First-principles data

zinc-blende SiGe in F-43m, P on Ge's site next to a vacancy of Ge, an ordered alloy by HSE (remark: P_Ge–v_Ge(0) can rearrange into a lower defect; P_Ge–v_Ge(-1) can rearrange into a lower defect; the host may rearrange around P_Ge–v_Ge(-1); P_Ge–v_Ge can rearrange into a lower defect) -> (0/-) thermodynamic transition level above the valence band edge 0.21 eV, (0/-) thermodynamic transition level below the conduction band edge 0.88 eV
Ag2CuAlS4 in I-4 by r²SCAN -> volume magnetization μ0M 0.034 T, spin polarization of the density of states at the Fermi level 16 %
CoU6 in I4/mcm by r²SCAN -> worst-axis ρ0λ 18.1 ×10⁻¹⁶ Ω m², transport spin polarization -3 %
Ni2Si2TaTi in Amm2 by LDA -> density of electronic states g(E) within roughly 0.2 eV on either side of the Fermi level 0.641 states/eV per atom
AtOY in P4/nmm by r2SCAN+rVV10 shifted to the HSE06 gap -> refractive index for 589 nm light polarised normal to the c axis 2.41, refractive index n in the crystallographic c direction at λ = 589 nm 2.23
Ag2HgS4Si in Pmn21 by r2SCAN+rVV10 -> ρ_calc 5.40 g/cm^3, decomposition energy ΔEd (compound minus competing phases) -6 meV per atom, atomization energy per atom 3.44 eV/atom
B27-BTi by phonons alone in r2SCAN, at 300 K -> r2SCAN electron mean free path at 300 K, including any spin-orbit correction 7.3 nm, phonon-limited electrical resistivity at 300 K (r2SCAN, including any spin-orbit correction) 15.73 μΩ-cm
K3O9S3Sb7 in P63 by r²SCAN -> single-crystal elastic constant C11 39.7 GPa, single-crystal elastic constant C12 24.4 GPa, single-crystal elastic constant C13 16.4 GPa, single-crystal elastic constant C33 74.6 GPa, single-crystal elastic constant C44 17.3 GPa
CrV2Se6 in C2/m by r2SCAN+rVV10 -> single-crystal elastic constant C46 12.7 GPa
S3W in P21/c by r²SCAN -> hole effective mass mh* harmonically averaged over directions 1.283 m₀
SiS2 in C2/c by GGA-PBEsol -> hole effective mass mh* harmonically averaged over directions 2.424 m₀
FLi2O2V in P-3m1 by r2SCAN+U (remark: the magnetic order is undecided) -> maximum on-site magnetic moment 1.47 μ_B, volume magnetization μ0M 0.00 T
(1-10) Bi6O12Ru surface in P-1, terminated by Bi over O by r²SCAN -> μ_loc (topmost Ru atoms) 1.10 μ_B
Ac3K3S8Zr in R-3m by r2SCAN+rVV10 -> m* of holes parallel to the (001) plane 2.5 m₀, c-axis hole mass mh,c 4.8 m₀
PRhSe in P213 by r²SCAN -> Kurtz–Perry effective second-harmonic generation coefficient dKP 16.7 pm/V, d_max for E(2ω) ∥ E(ω) 22.8 pm/V, RI 4.166, Miller's delta 0.004 pm/V
Mg2CuHg3O6 in C2/m by HSE -> largest single-site spin moment (m_max) 0.799 μ_B
Ho6NiSe5 in C2/m by r²SCAN -> E_form -1.80 eV/atom
(100) Ca2O4Ti surface in I4/mmm, terminated by Ca2O4Ti over Ca2O4Ti, from the bulk band edges by r²SCAN -> E_vac − E_CBM 2.70 eV
Ag(001) on a LaScO3(001) substrate by r2SCAN+rVV10 with HSE06 band edges -> ΦBn 2.69 eV
Ba2Ta6O15(SeO3)2 in C2/m, at 300 K by r²SCAN -> median mean free path (MFP) of heat-conducting phonons 19 nm, median group velocity of heat-carrying phonons 2.6 km/s, median lifetime of the phonons responsible for heat conduction 6.5 ps
BaF7Ta in P21/m, positive charge carriers (holes) by r2SCAN+SOC (remark: The holes are so heavy that they may hop rather than move in bands, which the calculation assumes) -> thermoelectric power at 900 K and a carrier density of 1e+18 cm⁻³ 877 μV/K, thermoelectric power at 900 K and a carrier density of 1e+19 cm⁻³ 679 μV/K, thermoelectric power at 900 K and a carrier density of 1e+20 cm⁻³ 481 μV/K, thermoelectric power at 900 K and a carrier density of 1e+21 cm⁻³ 282 μV/K
AlIn2Zr3 in P4/mmm by BEEF-vdW -> density of electronic states g(E) within roughly 0.2 eV on either side of the Fermi level 0.761 states/eV per atom
LaRhSi3 in I4mm by r²SCAN -> electron-phonon coupling strength 0.54, percentage of the electron-phonon coupling constant λ from the three lowest branches 19 %, Tc 2.2 K, Tc (anisotropic) 2.8 K, McMillan superconducting critical temperature 2.6 K, superconducting transition temperature from the Allen–Dynes formula 2.6 K; vs experiment: electron–phonon coupling constant = 0.5 (BaNiSn3-type tetragonal, ceramic, by McMillan's formula, specific heat with McMillan inversion), superconducting temperature = 2.16 K (by heat capacity, on a polycrystal)
Rb2Mg3Br8 in C2/m by r2SCAN+rVV10 shifted to the HSE06 gap -> refractive index extrapolated to infinite wavelength 1.71, optical permittivity ε_opt 2.93, real refractive index (589 nm) 1.74, Δn (long-wavelength limit) 0.004, birefringence at a wavelength of 589 nm 0.004, V-number 38